compound, symmetry, case, method, result, experimental value
trigonal yttrium scandium nitride YScN2, "P3m1, #156", -, PET-OMAD-S (machine-learned potential), entropy (298.15 K) 75.64 J/(mol K), -
cubic intermetallic LiTl, "Pm-3m, #221", at: M, "r2SCAN, harmonic", edge wavenumber ratio ν_high/ν_low for the first gap in the r2SCAN lattice vibration spectrum (1 in the absence of a gap) 3.7; zero-point energy (r2SCAN) 28.0 meV atom⁻¹; phonon entropy at 298 K calculated with r2SCAN 85.0 J/(mol K); frequency of the lowest phonon branch at M calculated with the r²SCAN functional (negative values denote imaginary frequencies) 33 cm⁻¹, -
tetragonal Ag2BrCl, "P4/mmm, #123", -, PET-OMAD-S (machine-learned potential), orientation-averaged linear thermal expansion coefficient αL(300 K) 31.41 ×10⁻⁶ K⁻¹; Grüneisen coefficient at a temperature of 300 K 2.609; molar heat capacity at constant pressure and 300 K 105.28 J/(mol K); entropy (298.15 K) 205.24 J/(mol K), -
ruarsite (RuAsS), P21/c, -, GGA-PBEsol, lowest Γ-point phonon frequency excluding acoustic modes (imaginary reported as negative) 138.3 cm⁻¹; orientation-averaged linear thermal expansion coefficient αL(300 K) 5.935 ×10⁻⁶ K⁻¹; Grüneisen coefficient at a temperature of 300 K 1.366; molar heat capacity at constant pressure and 300 K 65.40 J/(mol K); entropy (298.15 K) 67.38 J/(mol K), -
L12 Pd3Pt, -, -, PET-OMAD-S (machine-learned potential), orientation-averaged linear thermal expansion coefficient αL(300 K) 11.40 ×10⁻⁶ K⁻¹; Grüneisen coefficient at a temperature of 300 K 2.780; molar heat capacity at constant pressure and 300 K 98.16 J/(mol K); entropy (298.15 K) 143.92 J/(mol K), -
L12 scandium trialuminide (ScAl3), "Pm-3m, #221", -, "PBEsol, quasi-harmonic to first order, at constant pressure", isobaric heat capacity Cp at 300 K (PBEsol) 91.6 J/(mol K), -
cubic BrCl3K4, "Pm-3m, #221", -, PET-OMAD-S (machine-learned potential), orientation-averaged linear thermal expansion coefficient αL(300 K) 41.23 ×10⁻⁶ K⁻¹; Grüneisen coefficient at a temperature of 300 K 1.664; molar heat capacity at constant pressure and 300 K 207.20 J/(mol K); entropy (298.15 K) 353.04 J/(mol K), -
diamond-cubic germanium (Ge), "Fd-3m, #227", -, PET-OMAD-S (machine-learned potential), orientation-averaged linear thermal expansion coefficient αL(300 K) 5.950 ×10⁻⁶ K⁻¹; Grüneisen coefficient at a temperature of 300 K 0.669; molar heat capacity at constant pressure and 300 K 23.26 J/(mol K); entropy (298.15 K) 32.88 J/(mol K), "linear thermal expansion coefficient = 6 10⁻⁶/K (diamond cubic, 300 K), Grüneisen parameter = 0.76 (high-temperature value, thermal expansion), heat capacity = 22.2 J/(mol K) (diamond cubic, 293 K), standard entropy = 31.1 J/(mol K) (298.15 K, evaluated compilation)"
cubic calcium nickel hydride CaNiH3, "Pm-3m, #221", at: R, "r2SCAN, harmonic, at constant volume", isochoric heat capacity at 298 K from r2SCAN harmonic lattice dynamics 63.5 J/(mol K), -
rhombohedral sodium titanium disulfide (NaTiS2), "R-3m, #166", -, PET-OMAD-S (machine-learned potential), entropy (298.15 K) 111.56 J/(mol K), -
cubic nickel gallium silicide Ni3Ga4Si3, "Im-3m, #229", -, "PBEsol, quasi-harmonic to first order, at constant pressure, with the electrons' part, if any", isobaric heat capacity Cp at 300 K (PBEsol) 241 J/(mol K), -
cubic manganese oxide Mn7O8, "Fm-3m, #225", -, "a learned potential, harmonic, at constant volume, on a structure that the potential relaxed and DFT didn't", harmonic vibrational heat capacity at T = 298 K using a machine-learning force field (MLFF) 303 J/(mol K), -
B1 strontium monoxide (SrO), -, -, GGA-PBEsol, orientation-averaged linear thermal expansion coefficient αL(300 K) 12.82 ×10⁻⁶ K⁻¹; Grüneisen coefficient at a temperature of 300 K 1.640; molar heat capacity at constant pressure and 300 K 45.76 J/(mol K); entropy (298.15 K) 54.84 J/(mol K), "linear thermal expansion coefficient = 13.5 10⁻⁶/K (NaCl type), Grüneisen parameter = 1.733 (rock salt, 296 K, thermodynamic, from expansion, bulk modulus and heat capacity), heat capacity = 10.77 cal/(mol K) (298 K), standard entropy = 54.4 J/(mol K) (298 K)"
B1 calcium monotelluride (CaTe), -, -, PET-OMAD-S (machine-learned potential), orientation-averaged linear thermal expansion coefficient αL(300 K) 13.72 ×10⁻⁶ K⁻¹; Grüneisen coefficient at a temperature of 300 K 1.308; molar heat capacity at constant pressure and 300 K 49.00 J/(mol K); entropy (298.15 K) 80.66 J/(mol K), "standard entropy = 80.8 J/(mol K) (B1, 298.15 K)"
rhombohedral monocalcium silicate (CaSiO3), "R-3c, #167", -, GGA-PBEsol, lowest Γ-point phonon frequency excluding acoustic modes (imaginary reported as negative) 120.7 cm⁻¹; orientation-averaged linear thermal expansion coefficient αL(300 K) 6.329 ×10⁻⁶ K⁻¹; Grüneisen coefficient at a temperature of 300 K 0.609; molar heat capacity at constant pressure and 300 K 91.20 J/(mol K); entropy (298.15 K) 99.70 J/(mol K), "CaSiO3 (phase not stated): heat capacity = 85.27 J/(mol K) (single crystal, 298 K); CaSiO3 (wollastonite, P-1): linear thermal expansion coefficient = 6 10⁻⁶/K (approximate); CaSiO3 (β, wollastonite, triclinic, P-1): standard entropy = 82 J/(mol K) (298 K)"
cubic intermetallic Nb2MoAl, "Fm-3m, #225", -, "PET-OMAD, quasi-harmonic to first order, at constant pressure (on a structure that the potential relaxed and DFT didn't)", MLIP-predicted specific heat at constant pressure at 300 K 94.4 J/(mol K), -
rhombohedral AsGaPTl, "R3m, #160", -, GGA-PBEsol, entropy (298.15 K) 143.24 J/(mol K), -
tetragonal ClF4K2La, "P4/mmm, #123", -, "r2SCAN+rVV10, quasi-harmonic to first order, at constant pressure", "CP (r²SCAN, T = 300 K) 189.6 J/(mol K)", -
LiZnN, F-43m, -, GGA-PBEsol, lowest Γ-point phonon frequency excluding acoustic modes (imaginary reported as negative) 340.4 cm⁻¹; orientation-averaged linear thermal expansion coefficient αL(300 K) 13.51 ×10⁻⁶ K⁻¹; Grüneisen coefficient at a temperature of 300 K 1.550; molar heat capacity at constant pressure and 300 K 58.23 J/(mol K); entropy (298.15 K) 53.79 J/(mol K), -
antifluorite Rb2Te, Fm-3m, -, GGA-PBEsol, orientation-averaged linear thermal expansion coefficient αL(300 K) 27.83 ×10⁻⁶ K⁻¹; Grüneisen coefficient at a temperature of 300 K 1.303; molar heat capacity at constant pressure and 300 K 76.59 J/(mol K); entropy (298.15 K) 166.77 J/(mol K), -
CsCl-type caesium bromide (CsBr), "Pm-3m, #221", at 4 gigapascals, GGA-PBE, orientation-averaged linear thermal expansion coefficient αL(300 K) 22.42 ×10⁻⁶ K⁻¹; Grüneisen coefficient at a temperature of 300 K 1.731; molar heat capacity at constant pressure and 300 K 50.98 J/(mol K); entropy (298.15 K) 102.08 J/(mol K), "CsBr (Pm-3m) at ambient pressure: linear thermal expansion coefficient = 47 10⁻⁶/K (300 K), Grüneisen parameter = 2 (283 K), heat capacity = 52.9 J/(mol K) (298 K), standard entropy = 113.1 J/(mol K) (298 K)"
B2 RhGa, Pm-3m, -, "r2SCAN, harmonic, at constant volume", isochoric heat capacity at 298 K from r2SCAN harmonic lattice dynamics 47.2 J/(mol K), -
delta′-Al3Li, -, -, PET-OMAD-S (machine-learned potential), lowest Γ-point phonon frequency excluding acoustic modes (imaginary reported as negative) 216.7 cm⁻¹; orientation-averaged linear thermal expansion coefficient αL(300 K) 15.14 ×10⁻⁶ K⁻¹; Grüneisen coefficient at a temperature of 300 K 1.174; molar heat capacity at constant pressure and 300 K 90.32 J/(mol K); entropy (298.15 K) 97.44 J/(mol K), -
alpha-alane (aluminum trihydride) (AlH3), -, at 1.5 gigapascals, GGA-PBEsol, lowest Γ-point phonon frequency excluding acoustic modes (imaginary reported as negative) 285.0 cm⁻¹; orientation-averaged linear thermal expansion coefficient αL(300 K) 7.377 ×10⁻⁶ K⁻¹; linear thermal expansion coefficient perpendicular to the c axis at 300 K 9.063 ×10⁻⁶ K⁻¹; linear thermal expansion coefficient parallel to the c axis at 300 K 4.005 ×10⁻⁶ K⁻¹; Grüneisen coefficient at a temperature of 300 K 0.459; molar heat capacity at constant pressure and 300 K 39.356 J/(mol K), "AlH3 (R-3c) at ambient pressure: heat capacity = 40.2 J/(mol K) (single crystal, 298 K)"